compound	symmetry	case	experiment	functional	remark	volume [Å³/atom]
monoclinic Cs₆Au₂BrCl₃	C2/m, #12	-	-	r2SCAN+rVV10	-	44
monoclinic CsCr₂SnO₈	C2/m, #12	-	-	r2SCAN+U	-	17
monoclinic RbKCd₃O₄	Cm, #8	-	-	DFT-r2SCAN	-	19
monoclinic AuAlS₂	P2/c, #13	uniaxially strained by +2.25% along [001]	-	DFT-r2SCAN	-	19
GdAuO3	Pbcm	-	-	DFT-r2SCAN	-	14
monoclinic Ag₂Zn₄Al₃	C2/m, #12	-	-	DFT-r2SCAN	-	16
monoclinic Pt₅SbSe₃	Pc, #7	-	-	DFT-r2SCAN	-	19
tetragonal YIrSi₃	I4mm, #107	-	-	rev-vdW-DF2	-	17
WTiSn2Se8	C2/m	-	-	PET-OMat-S (machine-learned potential)	-	27
Rb3KRe2O9	P63/mmc	-	-	DFT-r2SCAN	-	18
orthorhombic yttrium hypocarbide	Cmcm, #63	-	Y2C (R-3m): volume = 22.71 Å³/atom (diffraction)	DFT-r2SCAN	-	24
rhombohedral ordered AlP₀.₅Sb₀.₅	R3m, #160	-	-	MS0	-	25
orthorhombic Mn₂FeCo	Imm2, #44	-	-	DFT-r2SCAN	doubtful	13
tetragonal tungsten digermanide	I4/mmm, #139	+1% equibiaxial strain in (001)	-	DFT-HSE06	-	15
monoclinic MgHgZn₂Te₂Se₂	C2, #5	-	-	DFT-PBEsol	-	28
damaraite (Pb₃O₂(OH)Cl)	-	-	volume = 19.10 Å³/atom (diffraction)	r2SCAN+rVV10	-	19